trigonal MgAl₂H₈ [P3̄m1, No. 164] was studied in r²SCAN+rVV10, where its density of states effective mass for electrons equals 1.5 m_0, its NC (300 K) equals 4.8e+19 cm^-3, its energy separation between the two lowest conduction bands equals 0.64 eV, its hole effective mass equals 1.6 m_0, its hole DOS effective mass equals 4.5 m_0 and its 300 K effective density of valence-band states NV equals 2.4e+20 cm^-3. trigonal CaMg₂Bi₂ [P3̄m1, No. 164] was studied in r²SCAN+rVV10 and r²SCAN, where its frequency of the most intense Raman mode equals 88 cm^-1, its percentage of the total Raman spectral area in the strongest line equals 56, its scattering efficiency per unit path length and solid angle of the strongest Raman peak equals 3500 ×10⁻⁹ per cm per sr, its sum of the scattering efficiencies of all Raman lines equals 6300 ×10⁻⁹ per cm per sr and its orientationally averaged clamped-ion permittivity equals 10.77. monoclinic LaEuGe₂O₇ [C2, No. 5] was studied in DFT-r2SCAN, where its density of states effective mass for electrons equals 9.2 m_0, its NC (300 K) equals 7e+20 cm^-3, its spacing of the two lowest conduction bands in the spin channel of the CBM equals 3.66 eV, its opposite-spin CB edge relative to the overall CB minimum equals 3.39 eV, its hole effective mass equals 15 m_0 and its hole DOS effective mass equals 11 m_0. monoclinic Pb₂Sn₆Se₇S [Cm, No. 8] was studied in DFT-r2SCAN, where its reciprocal of the direction-averaged inverse hole effective mass equals 0.299 m_0. monoclinic Ca₃AcTi₄O₁₂ [Pm, No. 6] was studied in r²SCAN+U, where its mean Bader charge on calcium atoms equals 1.61 e, its mean Bader charge on actinium atoms equals 2.26 e, its mean Bader charge on titanium atoms equals 2.30 e and its mean Bader charge on oxygen atoms equals -1.36 e. Within r²SCAN+rVV10 with HSE06 band edges, S on F's site in BaSb2F12 [P-1] (site 2i at 0.24 0.4 0.55, in the growth that favours it most) (remark: further charges may be stable) is found to have an E_f(q = +3, EF = E_VBM) of -6.15 eV, an E_f(q = +2, EF = E_VBM) of -4.06 eV, an E_f(q = +1, EF = E_VBM) of -1.93 eV, an E_f(q = 0, EF = E_VBM) of 1.92 eV and an E_f(q = -1, EF = E_VBM) of 7.71 eV. tetragonal Pd₅CuSb [P4/mmm, No. 123] was studied in DFT-r2SCAN, where its calculated Eg^SOC equals 0.00 eV. Within DFT-r2SCAN, orthorhombic NbMoB₂ [Pmc2₁, No. 26] is found to have a mean Bader charge on niobium atoms of 1.26 e, a mean Bader charge on molybdenum atoms of 0.60 e and a mean Bader charge on boron atoms of -0.93 e. the PtTe(0001)/germanium(111) interface was studied in r²SCAN+rVV10 with HSE06 band edges (remark: this method failed a lab check: a barrier's change between two metals on one substrate), where its n-type Schottky barrier height equals 0.123 eV and its p-type Schottky barrier height equals 0.548 eV. Within r²SCAN+SOC, cubic Co₃MgC [Pm3̄m, No. 221] (keeping the Co₃ZnC lattice) is found to have a net spin moment of 0.27 μB per atom. orthorhombic Hf₇Rh₂B₁₁ [Cmcm, No. 63] was studied in DFT-r2SCAN, where its average volume per atom equals 11.1 Å³ per atom. Within HISS, a sheet of Nb2Se3 [P3m1] (3 layers) is found to have a calculated Eg of 0.00 eV. Measurements on bulk Nb2Se3 (P21/m) find a band gap of 0 eV (a metal, no gap).